| formula | symmetry | case | method | remark | result | expt. |
|---|---|---|---|---|---|---|
| tetragonal CsZn4SbP2 | P4/mmm | - | HSE | - | calculated electronic band gap 0.0 eV | - |
| cubic Ag2LiScCl6 | Fm-3m | - | DFT-LDA | - | calculated minimum direct band gap 1.367 eV | - |
| BeSbF5 | P21 | - | r²SCAN | - | calculated density 3.36 g/cm³; decomposition energy ΔE_d (compound minus competing phases) 26 meV/atom; energy of cohesion 4.43 eV per atom | - |
| monoclinic RbLi4Br5 | P2_1 | - | r²SCAN+rVV10 | - | calculated density 3.06 g/cm³; energy of cohesion 3.22 eV per atom | - |
| RbKFe2O4 | C2221 | transition: Curie | r²SCAN fit to orders | - | Curie-Weiss temperature from energy mapping -2083 K; magnon bandwidth from energy mapping 193 meV | - |
| Ta2AlB6 | P6/mmm | - | r²SCAN | - | calculated density 9.44 g/cm³; N(E_F) 0.22 per eV per atom | - |
| alpha-Zn2V2O7 | - | - | r²SCAN+rVV10 | - | cell volume per atom 13 A^3/atom | Zn2V2O7 (C2/m): volume 12.71 Å³/atom (diffraction) |
| Na7Fe6O13 | R-3 | - | r²SCAN+U | the magnetic order is undecided | maximum on-site magnetic moment 3.89 μ_B; magnetisation μ_0M 0.04 T; ferromagnetic stabilization energy relative to the lowest competing magnetic order -32 meV per magnetic atom | - |
| tetragonal HfTiNbN3 | I4mm | - | GGA-PBEsol | - | DOS within ~0.2 eV of E_F 0.368 states/eV per atom | - |
| MgZnSe2 | R-3m | - | GGA-PBE | doubtful: it includes the strain energy of another functional's geometry | formation enthalpy -0.8 eV per atom | - |
| RbCr2Cl6 | Cm | - | r²SCAN+U+rVV10 | - | cell volume per atom 28 A^3/atom | - |
| CuAsF5 | P21 | - | r²SCAN | - | calculated density 3.87 g/cm³; decomposition energy ΔE_d (compound minus competing phases) 22 meV/atom; energy of cohesion 3.66 eV per atom | - |
| tetragonal La2Co2PdP4 | P-4m2 | - | r²SCAN | the magnetic order is undecided | magnetic moment per atom 0.0 Bohr magnetons per atom | - |
| rhombohedral MnGeTe2 | R-3m | - | r²SCAN+rVV10 | - | calculated lowest direct bandgap 0.91 eV | - |
| Rh2CdIn | P4/mmm | - | r²SCAN | - | magnetic moment per atom 0.0 Bohr magnetons per atom | - |
| MgRhCu4 | Cmmm | - | r²SCAN | - | calculated density 8.35 g/cm³; decomposition energy ΔE_d (compound minus competing phases) 42 meV/atom; energy of cohesion 3.90 eV per atom; N(E_F) 0.35 per eV per atom | - |
| orthorhombic CrMnO4 | Cmmm | N on the O site (next to 1 Cr and 2 Mn), 1 of 16 replaced | GGA-PBEsol | - | DOS within ~0.4 eV of E_F 0.405 states/eV per atom; spin polarisation of the electronic states near the Fermi level -63.65 %; net magnetic moment of the simulation cell (spin only) 2.957 μ_B; maximum local spin moment 2.089 μ_B | - |
| Sr2LaF7 | P3m1 | - | HSE | - | formation enthalpy -4.1 eV per atom | - |
| orthorhombic YbMgGe | Pnma | - | r²SCAN, harmonic | - | band-edge frequency ratio f_upper/f_lower of the first phononic bandgap calculated with r2SCAN (1 if no gap exists) 1.2; r²SCAN maximum phonon frequency ω_max 265 cm⁻¹; r2SCAN wavenumber of the lowest Γ-point optical phonon (negative when imaginary) 66 cm⁻¹; average vibrational frequency of Ge (r2SCAN) 137 cm⁻¹; 1D u_rms(Ge) at 298 K (r2SCAN) 0.089 angstrom; 1D u_rms(Ge) at 0 K (r2SCAN) 0.0433 angstrom | - |
| orthorhombic Li2PbO2 | Imm2 | - | r²SCAN | - | cell volume per atom 12 A^3/atom | - |
| monoclinic Ba2MgCl6 | P2_1/c | - | r²SCAN+rVV10 | - | magnetic moment per atom 0.0 Bohr magnetons per atom | - |
| GdAg6In | Fm-3m | - | r²SCAN | - | calculated density 9.83 g/cm³; decomposition energy ΔE_d (compound minus competing phases) 203 meV/atom; energy of cohesion 2.94 eV per atom; N(E_F) 0.35 per eV per atom | - |
| trigonal K2LiCoCl6 | P-3m1 | - | r²SCAN+rVV10 | - | maximum phonon frequency ω_max at the Gamma point (no NAC) 394 cm⁻¹; position of the strongest Raman peak 305 cm⁻¹; absolute Raman efficiency of the dominant line at wavenumbers greater than 50 cm⁻¹ 479.8 10⁻⁹ per cm and steradian; total Raman efficiency S_tot for shifts above 50 cm⁻¹ without LO lines 1156.3 10⁻⁹ per cm and steradian; area of the strongest Raman peak normalized to the total area above 50 cm⁻¹ (LO phonons omitted) 41 % | - |
| orthorhombic ThIrGe | Pnma | - | r²SCAN, from the Fermi surface | - | direction-averaged plasma frequency 3.15 eV | - |